{"formula": "Hg8Zn3NiSe12", "sg": "P1", "xc": "r2SCAN+rVV10", "largest atomic moment [μB]": 1.35, "magnetisation [T]": 0.00, "lead of parallel spins over the best other order [meV per magnetic atom]": -15}
{"formula": "K3Re2OBr10", "sg": "I422", "xc": "r2SCAN+rVV10", "calculated band gap [eV]": 0.3}
{"formula": "NiCN2 (nickel carbodiimide)", "sg": "R-3m", "case": "biaxially strained by -4.5% in the (0001) plane", "xc": "r2SCAN", "highest zone-centre vibration of the computed cell [cm⁻¹]": 2160, "largest spin moment on one atom [μB]": 1.471, "energy relative to the unstrained cell [meV/atom]": 27.60, "mean in-plane stress, positive in tension [GPa]": -10.69}
{"formula": "tantalum cobalt boride (TaCoB2)", "sg": "Pnma", "xc": "r2SCAN", "density [g/cm³]": 11.56, "energy above competing phases [meV/atom]": 18, "cohesive energy [eV/atom]": 6.88, "states at Fermi level [per eV per atom]": 0.33}
{"formula": "intermetallic ZrTaFe", "sg": "Amm2", "xc": "r2SCAN", "nearest neighbours (Fe–Fe) [Å]": 2.50, "nearest neighbours (Ta–Fe) [Å]": 2.57, "nearest neighbours (Zr–Fe) [Å]": 2.99, "nearest neighbours (Zr–Ta) [Å]": 3.00}
{"formula": "UO2Cl2 (uranyl chloride)", "sg": "Pnma", "case": "U(i) defect", "xc": "r2SCAN with HSE06 band edges", "remark": "further charges may be stable", "zero phonon line (hole capture at charge +1) [eV]": 1.82, "relaxation energy (hole capture at charge +1) [eV]": 0.53, "mean phonon energy (hole capture at charge +1) [meV]": 45, "lower bound on the Huang Rhys factor (hole capture at charge +1)": 11.8, "emission peak if radiative (hole capture at charge +1) [eV]": 1.29}
{"formula": "yttrium palladium phosphide (Y2Pd6P)", "sg": "Fm-3m", "xc": "r2SCAN", "colour CIELAB (L*)": 71, "colour CIELAB (a*)": -8, "colour CIELAB (b*)": -10, "colour CIELAB (C*)": 13}
{"formula": "perovskite InCrO3", "case": "T = 600 K", "xc": "r2SCAN+U", "lattice thermal conductivity (a) [W/(m K)]": 2.6, "lattice thermal conductivity (b) [W/(m K)]": 2.1, "lattice thermal conductivity (c) [W/(m K)]": 2.0}
{"formula": "C8H16CoO12", "sg": "P-1", "xc": "r2SCAN+U+rVV10 shifted to the HSE06 gap", "refractive index at 589 nm (at 24° from a)": 1.55, "refractive index at 589 nm (at 33° from b)": 1.84, "refractive index at 589 nm (at 24° from c)": 1.88}
{"formula": "copper germanide (Cu5Ge)", "sg": "Cmmm", "xc": "r2SCAN", "rms displacement at 298 K (Cu, a) [Å]": 0.087, "rms displacement at 298 K (Cu, b) [Å]": 0.089, "rms displacement at 298 K (Cu, c) [Å]": 0.087, "rms displacement at 298 K (Ge, a) [Å]": 0.079, "rms displacement at 298 K (Ge, b) [Å]": 0.088, "rms displacement at 298 K (Ge, c) [Å]": 0.083}
{"formula": "Ca11(CN2)2N6", "sg": "P4_2/mnm", "xc": "r2SCAN", "mean on site force constant (Ca) [N/m]": 124, "mean on site force constant (C) [N/m]": 837, "mean on site force constant (N) [N/m]": 259}
{"formula": "Au(AsF6)F", "sg": "Imma", "xc": "r2SCAN", "sizes of spin moments (with spin-orbit coupling, Au) [μB]": 0.44, "net spin moment (with spin-orbit coupling) [μB per formula unit]": 0.09}
{"formula": "magnesium iron chromium oxide (MgFeCrO4)", "sg": "P4_122", "case": "T = 600 K", "xc": "r2SCAN+U", "frequency below which heat is carried in 100 nm grains (50%) [cm-1]": 113, "frequency below which heat is carried in 100 nm grains (90%) [cm-1]": 260}
{"formula": "ZrS2 (zirconium disulfide)", "sg": "R-3m", "xc": "r2SCAN+rVV10 with HSE06 band edges", "n type limit below conduction band [eV]": -0.94}
{"formula": "wurtzite zinc oxide", "sg": "P6_3mc", "case": "biaxially strained by -0.75% in the (10-10) plane", "xc": "AM05", "volume [Å³ per atom]": 12, "expt.": "unstrained ZnO (P63mc): volume 11.90 Å³/atom (298 K, diffraction)"}
{"formula": "Pb4HgS3Se2", "sg": "I4mm", "xc": "PET-OMat-S (machine-learned potential)", "bulk modulus [GPa]": 36}